Simulation summary

With hybrid DFT (HSE06), we obtain for substitutional Be on Ge or Si sites at the Si$_{0.5}$Ge$_{0.5}$/Ge(001) interface (incorporated dose: 1.55x10^14 at/cm2) (remark: the alloy is an ordered stand-in) an energy relative to the main interface site (in place of Ge, in the interior of Ge) of -0.08 eV, an energy relative to the main interface site (in place of Ge, in the third atomic layer of Ge) of 0.00 eV, an energy relative to the main interface site (in place of Ge, in the second atomic layer of Ge) of 0.04 eV and an energy relative to the main interface site (in place of Si, in the interior of Si0.5Ge0.5) of 0.49 eV.

Calculations on Sr$_{2}$InUO$_{6}$ (P2$_{1}$/c, monoclinic) with r2SCAN+U yield a net moment of 0.00 μB per atom.

With HISS, we obtain for Sr$_{4}$ZnAu (P4/mmm, tetragonal) a density of states within about 0.2 eV of the Fermi level of 1.166 states/eV per atom.

Calculations on Mg2Ta2O7 (C2/m) with HSE06+BSE yield a binding energy of the lowest direct exciton of 1.177 eV, an energy of the lowest bright exciton of 4.408 eV, an onset of strong absorption (10 per μm) of 4.554 eV, a reflectance at 589 nm of 10.81 % and a refractive index at 589 nm of 1.980.

Calculations on V5WCr6 (Cmmm) with DFT (r2SCAN) yield an energy of formation of 0.04 eV per atom.

Calculations on a (100)-oriented surface of TbCu₄In (F4̄3m) (terminated by a half-occupied layer of Tb over 2 Cu) with DFT (r2SCAN) yield a surface energy of 1.57 J/m².

With hybrid DFT (HSE06), we obtain for NdNbO4 (C2/c) (remark: 4f levels left out) a calculated least direct gap of 5.35 eV.

Calculations on NiRh$_{3}$Ir (P$\bar{1}$, triclinic) with DFT (r2SCAN) yield a site moments (Ni) of 0.78 μB and a site moments (Ir) of 0.08 μB.

Calculations on Ba2Cu2O5 (Pna21) with DFT (r2SCAN) yield a powder d of 14.8 pm/V, a largest d with pump and harmonic polarised alike of 34.6 pm/V and a Miller ratio of 0.209 pm/V.

With PET-OMat-S (machine-learned potential), we obtain for LaNi2P2 (I4/mmm) an energy of formation of -1.01 eV per atom.

With optB86b-vdW, we obtain for NiCu$_{5}$Sn$_{2}$ (Amm2, orthorhombic) (using the AgCu$_{5}$Sn$_{2}$ cell parameters) (remark: doubtful) a density of states within about 0.2 eV of the Fermi level of 0.407 states/eV per atom.

With r2SCAN+rVV10, we obtain for UHfS4 (Imma) a net moment of 0.33 μB per atom.

Calculations on BaAgAs (P63/mmc) with r2SCAN+rVV10 yield an energy of formation of -0.95 eV per atom.

Calculations on La$_{3}$BiO$_{6}$ (R$\bar{3}$, rhombohedral) with DFT (r2SCAN) yield a volume of 18.1 Å³ per atom.

Calculations on Rb$_{2}$LiAlF$_{6}$ (P$\bar{3}$m1, trigonal) ((11$\bar{2}$0) plane strained biaxially by -3%) with DFT (PBEsol) yield a lowest optical phonon at the zone centre (negative if imaginary) of 52.23 cm⁻¹.

With DFT (r2SCAN), we obtain for a randomly mixed alloy of Pd$_{x}$Ir$_{1-x}$F$_{4}$ (x = 0.25) (Fdd2, orthorhombic) a mixing energy of -9.5 meV/atom, an interaction parameter of -0.254 eV per shared site, a net spin moment of 0.15 μB/atom, a density of 6.42 g/cm³ and a volume above Vegard's law of 0.3 %.

Calculations on AuSb$_{2}$ deposited on Si(110) with DFT (r2SCAN) yield an interface energy of 0.83 J/m².

With DFT (r2SCAN), we obtain for half-Heusler MgCuSb (F$\bar{4}$3m, cubic) a plasma frequency of 2.27 eV, a rms Fermi velocity of 6.05 ×10⁵ m/s and a resistivity times mean free path of 59.5 ×10⁻¹⁶ Ω m².

Calculations on Li$_{20}$Si$_{3}$P$_{3}$S$_{23}$Cl (Pm, monoclinic) with DFT (r2SCAN) yield an energy above hull of 50 meV/atom, a cohesive energy of 3.68 eV/atom and a density of 1.85 g/cm³.

With DFT (r2SCAN), we obtain for Ti2MoGe6 (C222) (+1% biaxial strain in the (001) plane) a longest distance from Mo to its first shell of neighbours of 2.865 Å and a strain normal to the (001) plane of -0.326 %.

With DFT (r2SCAN), we obtain for MgIrAs (P$\bar{6}$2m, hexagonal) a plasma frequency of 4.44 eV, a rms Fermi velocity of 7.37 ×10⁵ m/s, a resistivity times mean free path of 19.8 ×10⁻¹⁶ Ω m², a lowest plasma frequency of 1.68 eV, a highest plasma frequency of 7.31 eV and a resistivity times mean free path along best axis of 7.48 ×10⁻¹⁶ Ω m².

In experiments on Ba(N3)2 (P21/m), a = 5.448, b = 4.399, c = 9.613 Å (single crystal, single-crystal X-ray diffraction, on the paper's own axes). Calculations on barium azide (P2$_{1}$/m, monoclinic) with DFT (PBEsol) yield a lattice constant a of 5.421 Å, a lattice constant b of 4.338 Å, a lattice constant c of 9.540 Å and a cell angle β of 99.30 degrees.

With r2SCAN+rVV10, we obtain for the 193Ir nuclear gamma resonance (NGR) spectrum of La$_{8}$Ir$_{3}$PdTe$_{4}$ (R$\bar{3}$m, rhombohedral) an isomer shift against Ir metal (Ir) of 3.67 mm/s.

Calculations on orthorhombic copper zinc silicon selenide with DFT (PBEsol) yield a volume of 20.8 Å³ per atom.

Calculations on YBiCu₂O₂Se₂ (P4mm) with r2SCAN shifted to the HSE06 gap with spin–orbit coupling yield a calculated onset above band gap of 0.05 eV, an onset of direct absorption at 10 per μm of 1.97 eV, a direct absorption at 589 nm of 13 per μm and an efficiency of an ideal solar cell 0.5 μm thick by direct absorption of 31.2 %.

Experiment gives CdZn4S5 (alloy, F-43m) a band gap of 3.25 eV (film, 190 nm, optical absorption). Calculations on CdZn$_{4}$S$_{5}$ (P3m1, trigonal) with GW (G₀W₀@r2SCAN) yield a calculated least direct gap of 2.84 eV, a quasiparticle weight at valence top of 0.78, a quasiparticle weight at conduction bottom of 0.81, a calculated band gap with spin-orbit coupling of 2.82 eV and a calculated least direct gap with spin-orbit coupling of 2.82 eV.

Calculations on SrMg$_{2}$Al$_{2}$N$_{4}$ (Cm, monoclinic) (evaluated at temperature T = 600 K) with DFT (r2SCAN) yield a lattice thermal conductivity (a) of 5.2 W/(m K), a lattice thermal conductivity (b) of 8.8 W/(m K) and a lattice thermal conductivity (c) of 5.1 W/(m K).

With DFT (r2SCAN), we obtain for TiFe$_{4}$Sn (F$\bar{4}$3m, cubic) (remark: metallic, and in good metals electrons carry most of the heat) a bulk over shear modulus of 1.73, a longitudinal sound speed of 5.69 km/s, a transverse sound speed of 3.25 km/s, a mean sound speed of 3.61 km/s, a Debye temperature of 448 K and a minimum lattice thermal conductivity of 1.2 W/(m K).

Calculations on Ta$_{5}$V (Cmmm, orthorhombic) with DFT (r2SCAN) yield a density of 15.13 g/cm³, an energy above competing phases of 56 meV/atom, a cohesive energy of 7.39 eV/atom and a states at Fermi level of 1.05 per eV per atom.

Calculations on a neutral vacant Ge site (Va$_{Ge}$) (4-fold site) in SrRhGe$_{3}$ (I4mm, tetragonal) (25 atoms per supercell) with optB86b-vdW yield a density of states within about 0.4 eV of the Fermi level of 0.440 states/eV per atom.

With r2SCAN+U, we obtain for Mn$_{2}$ZrF$_{8}$ (I$\bar{4}$, tetragonal) a volume of 12.3 Å³ per atom.

Calculations on BaSrAuAs (F$\bar{4}$3m, cubic) with r2SCAN+rVV10 and r2SCAN yield a strongest Raman line of 115 cm-1, a strongest Raman line percent of area of 64, a strongest Raman line efficiency of 3800 ×10⁻⁹ per cm per sr, a total Raman efficiency of 6000 ×10⁻⁹ per cm per sr and a mean electronic permittivity of 16.52.